Simulation summary

1. CaMg$_{2}$Zn$_{2}$Ga$_{2}$ (R$\bar{3}$m, No. 166): r2SCAN meta-GGA field gradient Vzz (Ca) -0.25 ×10²¹ V/m², field gradient's asymmetry (Ca) 0.00, quadrupole coupling size (Ca) 0.244 MHz, highest NQR line (Ca) 0.052 MHz, field gradient Vzz (Mg) 0.08 ×10²¹ V/m², field gradient's asymmetry (Mg) 0.00
2. ScTaO$_{4}$ (I4$_{1}$md, No. 109): G0W0+BSE binding energy of the lowest direct exciton 0.543 eV, energy of the lowest bright exciton 5.076 eV, refractive index at 589 nm with excitons 2.237
3. Ni$_{2}$AlGe$_{3}$ (C222$_{1}$, No. 20): r2SCAN meta-GGA bulk modulus 134 GPa
4. NaCdAuTe2 (Pccm): r2SCAN+rVV10 field gradient Vzz (Na) 0.28 ×10²¹ V/m², field gradient's asymmetry (Na) 0.45, quadrupole coupling size (Na) 0.713 MHz, highest NQR line (Na) 0.368 MHz, field gradient Vzz (Cd) -4.32 ×10²¹ V/m², field gradient's asymmetry (Cd) 0.35
5. MgNb$_{4}$O$_{10}$ (P1, No. 1): r2SCAN meta-GGA hydrostatic bulk modulus 159 GPa
6. TiTaMo (C2/m, No. 12): r2SCAN meta-GGA reflectance (450 nm) 52 %, reflectance (550 nm) 54 %, reflectance (633 nm) 57 %, reflectance (650 nm) 58 %
7. Bi$_{3}$GaS$_{6}$ (Cmc2$_{1}$, No. 36), $\mathrm{S_{Bi}}$, 8b (0.19, 0.4, 0.07): r2SCAN+rVV10 with HSE06 band edges (remark: further charges may be stable) zero phonon line (electron capture at charge +1) 1.21 eV, classical barrier to nonradiative capture (electron capture at charge +1) 0.00 eV
8. Pt$_{3}$Sn(111) on GeO$_{2}$(100) (rutile structure): r2SCAN+rVV10 with HSE06 band edges electron barrier -0.15 eV
9. CePt2 (Fd-3m): r2SCAN meta-GGA wavelength (dip in reflectance) 520 nm, reflectance (dip in reflectance) 53 %
10. La$_{3}$Ru$_{2}$Zn (P4/mmm, No. 123): r2SCAN meta-GGA states at the Fermi level per eV per atom of its element (La 5d) 0.59, states at the Fermi level per eV per atom of its element (La 4f) 0.10, states at the Fermi level per eV per atom of its element (Ru 4d) 0.69, states at the Fermi level per eV per atom of its element (Zn 3d) 0.009
11. ordered Mg$_{0.5}$Cd$_{0.5}$Se (P4/mmm, No. 123): WC theoretical band gap 0.00 eV
12. FeTa2S6 (Cm): r2SCAN+rVV10 hole density of states mass 6.2 m_e, effective density of valence states at 300 K 3.9e+20 per cm³, distance to the next valence band 0.00 eV
13. Ti6Cr6Ge3SiSb2 (P31m): PBEsol+DMFT at 600 K with a fixed double counting magnetic ions' share of the states at the poorer edge of the gap by DMFT, taken as 0 if there is no gap or a wide band sets it 0.00 %
14. Gd2Ge2O7 (P-1): r2SCAN meta-GGA volume 13.2 Å³ per atom [measured: Gd2Ge2O7 (P1): volume = 13.02 Å³/atom (diffraction)]
15. MnCu$_{3}$As$_{2}$ (Pmma, No. 51): r2SCAN meta-GGA density 7.10 g/cm³, cohesive energy 3.42 eV/atom, states at Fermi level 0.283 per eV per atom
16. Ti6Sb2P (P-62m): r2SCAN meta-GGA width of hyperbolic range 0.00 eV, mean interband ε2 from 800 to 2500 nm 39
17. TlCuTc2O8 (C2/m): r2SCAN + spin-orbit coupling r2SCAN gap with the coupling 0.71 eV
18. BaAuSF (Cmme, No. 67), $\mathrm{V_{Au}}$: r2SCAN with HSE06 band edges transition level above valence band (0/-1) 0.05 eV, transition level below conduction band (0/-1) 2.31 eV
19. Na2BaTa2O7 (I4/mmm): r2SCAN meta-GGA mean electron mass 0.48 electron masses
20. LaTiAsO$_{2}$ (Cmcm, No. 63), temperature: 600 K: r2SCAN meta-GGA median free path (heat carriers) 12 nm, median speed (heat carriers) 3.0 km/s, median lifetime (heat carriers) 3.7 ps
21. Pd$_{2}$Cu$_{5}$Au$_{5}$ (C2/m, No. 12): r2SCAN meta-GGA volume 14.7 Å³ per atom
22. CaIr$_{2}$Ge$_{2}$ (I4/mmm, No. 139): r2SCAN meta-GGA resistivity rise at 300 K 0.36 % per K, resistivity at 77 K 2.6 μΩ cm, resistivity of 8nm wire along best of three axes at 300 K 25 μΩ cm, current weighted mean free path at 300 K 13 nm, Drude lifetime at 300 K 17 fs, electronic thermal conductivity by Wiedemann Franz at 300 K 47 W/(m K)
23. CdAsBr (P2$_{1}$/m, No. 11): r2SCAN+rVV10 shifted to the HSE06 gap refractive index at 589 nm (at 7° from a) 2.64, refractive index at 589 nm (along b) 2.80, refractive index at 589 nm (nearly perpendicular to the ab plane) 2.83
24. Al2BAs3 (P3m1), -0.5% uniaxial strain along [0001]: r2SCAN meta-GGA energy relative to the unstrained cell 0.286 meV/atom, uniaxial stress, positive in tension -0.922 GPa